| Crystal | Space group | System | measured | Theory | Remark | Result |
|---|---|---|---|---|---|---|
| MnFe14Al | Cmmm | - | - | r2SCAN | - | shear modulus G 62 GPa |
| monoclinic Br16Ca5Cd3 | Cm | - | - | r2SCAN+rVV10 | - | shortest Cd–Br distance 2.77 Å; shortest Ca–Br distance 2.85 Å |
| monoclinic MgNaO6WY | P21 | - | - | r2SCAN | - | piezoelectric stress coefficient e_33 maximized over crystal orientation 0.74 C m⁻²; largest longitudinal piezoelectric modulus d 3.4 pC/N; maximum shear piezoelectric response d_shear 6.7 pC/N; absolute hydrostatic piezoelectric constant d_h 3.5 pC/N; piezoelectric voltage constant g_33 maximized over crystal orientation 24.2 mV m/N; highest thickness coupling coefficient k_t² 1.6 % |
| tetragonal Pt5RhY2Zr4 | I4/mmm | - | - | HSE06 | doubtful: the cell and its end members may not have kept one structure | mixing energy relative to YZr2Rh3 and YZr2Pt3 in the P4/mmm structure -6.020 meV per atom |
| trigonal Cl6MgNaV | P-31c | - | - | r2SCAN+U | - | V_zz at the Na nucleus -0.23 ×10²¹ V/m²; EFG asymmetry parameter η at the Na site 0.00; absolute value of eQV_zz/h at the sodium nucleus 0.569 MHz; position of the highest-frequency peak in the sodium NQR spectrum 0.284 MHz; V_zz at the Mg nucleus 0.20 ×10²¹ V/m²; EFG asymmetry parameter η at the Mg site 0.00 |
| orthorhombic Fe4Ni5Zn | Pmmm | - | - | r2SCAN with spin–orbit coupling | - | spin contribution to the magnetization 1.49 T |
| monoclinic AsIr2Ru2Si3 | P21/c | - | - | r2SCAN | - | bulk modulus K 231 GPa |
| (001)-oriented monoclinic Cd2Mn3O8 surface | C2/m | O termination above O and 2 Mn, from the bulk band edges | - | r2SCAN+U | - | CBM depth below vacuum 5.1 eV |
| glassy (Ta2O5)0.724(TeO2)0.276 | - | - | - | r2SCAN with HSE06's shift | a learned potential made the glass | calculated Tauc gap energy E_T 4.299 eV; refractive index (633 nm) 2.123 |
| tetragonal BaCu2O2 | I41/amd | - | volume 16.48 Å³/atom (diffraction) | a learned potential, at 300 K with vibrations, on a structure that the potential relaxed and DFT didn't | - | volume at room temperature from a machine-learned potential including vibrational effects 16.49 Å^3/atom |
| monoclinic Cu3Mn2Pd4 | C2/m | - | - | r2SCAN | - | d_NN(Cu–Cu) 2.55 Å; shortest Pd–Cu distance 2.60 Å; shortest Mn–Pd distance 2.65 Å |
| P212121 Ag2GeO3(010) deposited on Fmmm Cs2P3(001) | - | - | - | r2SCAN+rVV10 with HSE06 band edges | - | valence band offset E_v(Ag2GeO3) − E_v(Cs2P3) -1.32 eV; conduction band offset E_c(Ag2GeO3) − E_c(Cs2P3) -1.47 eV |